Calculations on W2O3SBr4 in #8 with r2SCAN+rVV10 yield a formation enthalpy of -1.25 eV/atom.
Calculations on BiGaN2 in #115 with DFT-HSE06 yield a computed energy gap of 0.00 eV.
Calculations on Ga2YN3 in #156 with DFT-PBEsol yield an atomic volume of 13.4 Å3/atom.
Calculations on TiSnO4 in Cmmm with DFT-r2SCAN yield a m*_DOS,e of 0.759 m₀, a minimum directional electron effective mass of 0.68 m₀, a largest principal value of the conduction-band effective mass tensor of 0.95 m₀, an interband spacing to the next-higher band at the electron band edge of 1.15 eV, a m*_DOS,h of 1.688 m₀ and an effective hole mass m_h* along the direction of smallest mass of 1.54 m₀.
Calculations on Cs2Rb3NaSe3 in Amm2 with r2SCAN+rVV10 yield a mass per unit volume of 3.92 g/cc, a formation energy with respect to competing phases of 47 meV/atom and a cohesive energy per atom of 2.74 eV/atom.
With r2SCAN+rVV10, we obtain for L21 MgNi2Sb a total magnetic moment per atom of 0.00 μB per atom.
With DFT-HSE06, we obtain for NaMgCl3 in R-3 a computed energy gap of 6.77 eV.
With PET-OMAD-S (machine-learned potential), we obtain for CaMg2Sb2 in #164 a formation enthalpy of -0.73 eV/atom.
Calculations on Ta2NbCN2 in P3m1 with SevenNet-0 (machine-learned potential) yield a Hill shear modulus of 130.3 GPa, a polycrystalline Young's modulus (Hill) of 338.8 GPa, an elastic constant C11 of 435.9 GPa, an elastic constant C12 of 167.3 GPa, an elastic constant C13 of 174.7 GPa and an elastic constant C33 of 693.3 GPa.
Calculations on ordered Rb0.5K0.5Sn2 in #44 with DFT-r2SCAN yield a total magnetic moment per atom of 0.00 μB per atom.
With DFT-r2SCAN, we obtain for La4PaCoRu in Cc a formation enthalpy of -0.24 eV/atom.
With r2SCAN+rVV10, we obtain for Cs2CaYBr6 in #164 a largest atomic magnetic moment of 0.34 μB, a J_s of 0.00 T and a FM stabilisation energy against the most favourable competing order of -67 meV per magnetic atom.
Calculations on CdCl2 in R-3m (+0.8% uniaxial strain along [11-20]) with PBE+D3(BJ) yield a frequency of the lowest Γ-point optical mode (negative values denote imaginary frequencies) of 125.8 1/cm, a direction-averaged lattice contribution to the thermal conductivity at room temperature of 2.238 W/m·K, a lattice contribution to the thermal conductivity normal to the c axis at room temperature of 2.925 W/m·K, a κ_L,c(300 K) of 0.863 W/m·K and a mean phonon thermal conductivity κ_ph at room temperature, excluding phonon-isotope scattering of 2.252 W/m·K.
With DFT-PBE, we obtain for CsGa7 in #166 a mass per unit volume of 5.32 g/cc, a formation energy with respect to competing phases of -36 meV/atom, a cohesive energy per atom of 2.50 eV/atom and a N(E_F) of 0.21 per eV per atom.
With DFT-r2SCAN, we obtain for KTcO4 in #62 a mass per unit volume of 3.33 g/cc, a formation energy with respect to competing phases of 18 meV/atom and a cohesive energy per atom of 4.90 eV/atom.
Calculations on Rb2LiGaF6 in #225 with DFT-r2SCAN yield a mass per unit volume of 4.43 g/cc, a formation energy with respect to competing phases of 10 meV/atom and a cohesive energy per atom of 4.21 eV/atom.
With DFT-HSE06, we obtain for NaLiSO4 in #9 a computed minimum direct band gap of 7.24 eV, a mass per unit volume of 2.37 g/cc and a formation energy with respect to competing phases of 16 meV/atom. Experiment gives NaLiSO4 (hexagonal, P31c) a density of 2.54 g/cm³.
Calculations on Ir with DFT-PBEsol yield a bulk modulus B of 387 GPa. Experimentally, it has a bulk modulus of 355 GPa.
With DFT-PBE, we obtain for ScCo3BeB in #191 a mass per unit volume of 6.14 g/cc, a formation energy with respect to competing phases of 16 meV/atom, a cohesive energy per atom of 5.29 eV/atom and a N(E_F) of 0.84 per eV per atom.
With r2SCAN+U, we obtain for FeTaO4 in #13 a largest atomic magnetic moment of 4.00 μB, a J_s of 0.00 T and a FM stabilisation energy against the most favourable competing order of -23 meV per magnetic atom. Experimentally, FeTaO4 (P42/mnm) has an ordered moment of 2.96 μB (for Fe, 77 K).
Calculations on K2PdTe2 in #71 with r2SCAN+rVV10 yield a computed energy gap of 0.62 eV.
With r2SCAN, of the electrons alone, at long wavelengths, we obtain for NaSH·H2O in #9 an index of refraction (n) of 1.554 and a n_max − n_min of 0.066.
With DFT-r2SCAN, we obtain for HfAuGa in P-6m2 a mass per unit volume of 13.60 g/cc, a cohesive energy per atom of 4.78 eV/atom and a N(E_F) of 0.29 per eV per atom.
Calculations on AlVO3 in #12 with DFT-PBE yield a formation enthalpy of -2.55 eV/atom.